- CuInF5 (space group C2/c): r2SCAN+U average volume of copper atoms by Bader partitioning 9.6 Å3, average volume of indium atoms by Bader partitioning 10.8 Å3, average volume of fluorine atoms by Bader partitioning 14.5 Å3
- Ba3Pd7Al2 (space group R-3m): r²SCAN density of states at the Fermi level 0.36 per eV per atom
- Li6CeU2N6 (space group P-3): r²SCAN magnitude of the Ce spin magnetic moment with spin-orbit coupling 0.83 μ_B, magnitude of the U spin magnetic moment with spin-orbit coupling 1.18 μ_B, total spin moment M_spin with spin–orbit coupling (SOC) 3.74 μB per formula unit
- K2BaBi3O9 (space group P-3m1): r2SCAN+rVV10 computed VBM–CBM gap 0.00 eV
- Pd3BiSb2 (space group Cmcm): r²SCAN principal component of the electric field gradient at the bismuth site 13.1 ×10²¹ V/m², asymmetry parameter of the electric field gradient at Bi 0.64, Bi NQCC (absolute value) 133 MHz, highest ν_NQR(Bi) 21.5 MHz, principal component of the electric field gradient at the antimony site 3.46 ×10²¹ V/m², asymmetry parameter of the electric field gradient at Sb 0.36
- SnIr2O7 (space group C2/c): HSE06+D3 (remark: the magnetic order is undecided) maximum on-site magnetic moment 0.45 μ_B, saturation magnetization 0.00 T
- In2Ga5Sb7 (space group I-4m2), substitutional aluminum impurity at the gallium site (site 2 of 3), on 1 of 10 sublattice sites: r2SCAN+D3(BJ) (remark: doubtful: it includes the strain energy of another functional's geometry) substitution energy E_sub -0.03 eV
- Sr2CaPbS4 (space group P2/m): r2SCAN+rVV10 shifted to the HSE06 gap zero-frequency electronic refractive index 2.36, ε∞ 5.57, RI at 589 nm 2.49, birefringence Δn at long wavelengths 0.025, optical anisotropy Δn (589 nm) 0.031, Abbe value 14
- BaCaAl4O8 (space group Imm2): r²SCAN largest longitudinal piezoelectric stress constant 1.25 C/m², maximum d33 over all directions 9.5 pC/N, largest shear piezoelectric strain coefficient 10.0 pC/N, magnitude of the hydrostatic piezoelectric strain constant 4.5 pC/N, highest longitudinal piezoelectric coefficient g 95.0 mV m/N, largest squared electromechanical coupling coefficient for thickness vibration 9.9 %
- Pa2O4Se (space group R-3m): r²SCAN shortest Pa–O distance 2.20 Å, shortest O–Se distance 3.09 Å
- BaAg5Ga2 (space group Immm): r²SCAN hyperbolic window width 0.00 eV, average interband dielectric loss factor ε″ over the 800–2500 nm band 37
- Ba2Mg3In (space group R-3m), using the Ba2Mg3Al cell parameters: OFR2 electronic DOS in a window of about ±0.2 eV centered on the Fermi energy 0.820 states/eV per atom
- PdCu3Au4 (space group P4/mmm): r²SCAN shear modulus G 32 GPa, Young modulus 91 GPa
- Sc2RuIrGa4 (space group Amm2): r²SCAN number of 4s electrons per gallium atom in filled states 1.1, occupied Ga 4s band centre relative to EF -6.97 eV, number of 4p electrons per gallium atom in filled states 2.3, occupied Ga 4p band centre relative to EF -3.33 eV
- Ba2BiGeS5 (space group Cmc21): r2SCAN+rVV10 principal component of the electric field gradient at the bismuth site -32.3 ×10²¹ V/m², asymmetry parameter of the electric field gradient at Bi 0.08, Bi NQCC (absolute value) 330 MHz, highest ν_NQR(Bi) 55.0 MHz, principal component of the electric field gradient at the germanium site -7.72 ×10²¹ V/m², asymmetry parameter of the electric field gradient at Ge 0.40
- NbO3 (space group P21/m): r2SCAN+D3(BJ) D_calc 5.763 g/cm^3, mean NN distance 2.036 Å, a-axis length 4.044 Å, length of lattice vector b 2.942 Å, length of lattice vector c 6.887 Å, β (conventional cell) 97.73 °
- CuSbAs2 (space group I-42d), at 300 K: r2SCAN+rVV10 lattice heat conductivity 10 W/m-K, isotope-pure lattice thermal conductivity (LTC) 10 W/m-K, lattice thermal conductivity including grain-boundary scattering (100 nm grains) 5.2 W/m-K, phononic thermal diffusivity 6.1 mm²/s, heat capacity at constant volume (Cv) 1.65 MJ/(m³ K), anharmonic phonon linewidth as a percentage of phonon frequency (weighted by heat capacity) 1.2
- Ga2AlB2N5 (space group R3m): HSE computed smallest valence-to-conduction band gap at the same k-point 4.103 eV
- NaMnInBr4 (space group P21/m): r2SCAN+U+rVV10 principal component of the electric field gradient at the sodium site -0.46 ×10²¹ V/m², asymmetry parameter of the electric field gradient at Na 0.64, Na NQCC (absolute value) 1.15 MHz, highest ν_NQR(Na) 0.614 MHz, principal component of the electric field gradient at the manganese site 1.40 ×10²¹ V/m², asymmetry parameter of the electric field gradient at Mn 0.97
- Mn2OsSi (space group Pmmm), +1.2% biaxial strain parallel to (100): r²SCAN (remark: doubtful) average volume per atom 12.5 Å³/atom
- Pb2(SeO4)F2 (space group C2/c): HSE ε∞ 3.58, n 1.89, birefringence 0.019, below-gap reflectance 0.095, electronic polarisability 15.1 Å³ per formula unit
- MoP2 (space group C2/m): r²SCAN a-axis length 8.479 Å, length of lattice vector b 3.170 Å, length of lattice vector c 7.491 Å, D_calc 5.970 g/cm^3, mean NN distance 2.391 Å, β (conventional cell) 119.2 °; vs lab value: c = 7.472 Å (X-ray diffraction, on the paper's own axes)
- Ca6In5Bi (space group Cmmm): r²SCAN unscreened free-carrier plasma energy ħω_p 4.00 eV, lowest bare plasma energy over all polarisations 3.52 eV, lowest bulk plasmon energy 11.25 eV, Q_LSP (−ε′/ε″) at 633 nm 0.75, percentage of solar radiation absorbed by an opaque slab 33 %, light transmittance τv of a 10 nm layer 36 %
- MgCd2S2Te (space group P3m1), at p = 1.5 GPa: HISS lowest optical-branch frequency at the BZ center (negative for an imaginary mode) 34.28 cm⁻¹